How well do first-principles methods describe chalcopyrite CdSnAs2 (I-42d)?

### Heat capacity at 300 K
| source | value | notes |
|---|---|---|
| r2SCAN+rVV10 | 95.6 J/(K mol CdSnAs2) | calculated |
| PET-OMAD-S (machine-learned potential) | 95.6 J/(K mol CdSnAs2) | calculated |
| r²SCAN | 95.48 J/(K mol CdSnAs2) | calculated |
| GGA-PBEsol | 95.48 J/(K mol CdSnAs2) | calculated |
| measured | 97.6 J/(mol K) | heat capacity |

### Lattice thermal conductivity at 300 K
| source | value | notes |
|---|---|---|
| PET-OMAD-S (machine-learned potential) | 8.622 W/(m K) | calculated |
| Boltzmann equation in the hybrid HSE06, by the Boltzmann equation in HSE06 | 9.29 W/(m K) | calculated |
| GGA-PBEsol | 7.864 W/(m K) | calculated |
| r²SCAN | 9.116 W/(m K) | calculated |
| PET-OMat-S+D3(BJ) (machine-learned potential) | 5.716 W/(m K) | calculated |
| r2SCAN+rVV10 | 8 W/(m K) | calculated |
| measured | 4 W/(m K) | thermal conductivity, 298 K |
| measured | 7.5 W/(m K) | thermal conductivity, polycrystal, 300 K |

### Band gap
| source | value | notes |
|---|---|---|
| PBE0 | 0.76 eV | calculated |
| r2SCAN with spin-orbit coupling, on the HSE06 structure | 0.00 eV | calculated |
| mBEEF | 0.00 eV | calculated |
| revPBE | 0.00 eV | calculated |
| r²SCAN | 0.00 eV | calculated |
| GGA-PBEsol | 0.00 eV | calculated |
| r2SCAN+rVV10, corrected for spin-orbit coupling | 0.00 eV | calculated |
| GLLB-SC, on the r2SCAN+rVV10 structure | 0.00 eV | calculated |
| HSE | 0.26 eV | calculated |
| HSE06+D3 | 0.43 eV | calculated |
| TASK | 0.39 eV | calculated |
| PBE+D3 | 0.00 eV | calculated |
| vdW-DF3-opt2 | 0.00 eV | calculated |
| GW (G₀W₀@HSE06) | 0.31 eV | calculated |
| measured | 0.26 eV | chalcopyrite |
| measured | 0.23 eV | chalcopyrite, infrared absorption |
| measured | 0.27 eV | 300 K, reflectance spectra |
| measured | 0.22 eV | polycrystal, 98% dense, thermal activation of high-temperature resistivity |

### Young's modulus
| source | value | notes |
|---|---|---|
| PBE+D3 | 59.9 GPa | calculated |
| PET-OMat-S (machine-learned potential) | 49.82 GPa | calculated |
| r²SCAN | 66.89 GPa | calculated |
| MS2 | 61.6 GPa | calculated |
| GGA-PBEsol | 62.38 GPa | calculated |
| vdW-DF3-opt2 | 59.2 GPa | calculated |
| vdW-DF2 | 48 GPa | calculated |
| DFT-LDA | 67.8 GPa | calculated |
| revPBE+D3 | 58.3 GPa | calculated |
| rev-vdW-DF2 | 55.28 GPa | calculated |
| PBE+D3(BJ) | 59.13 GPa | calculated |
| r2SCAN+D3(BJ) | 67.22 GPa | calculated |
| HSE | 69.3 GPa | calculated |
| PBE0 | 71.4 GPa | calculated |
| measured | 75.3 GPa | - |
| measured | 75 GPa | - |

### Thermal expansion at 300 K
| source | value | notes |
|---|---|---|
| PET-OMAD-S (machine-learned potential) | 5.615 10⁻⁶/K | calculated |
| r2SCAN+rVV10 | 5.2 10⁻⁶/K | calculated |
| measured | 4.7 10⁻⁶/K | 300 K |

### Entropy at 300 K
| source | value | notes |
|---|---|---|
| GGA-PBEsol | 161 J/(K mol CdSnAs2) | calculated |
| PET-OMAD-S (machine-learned potential) | 159.4 J/(K mol CdSnAs2) | calculated |
| r²SCAN | 158.4 J/(K mol CdSnAs2) | calculated |
| measured | 173.3 J/(mol K) | standard entropy |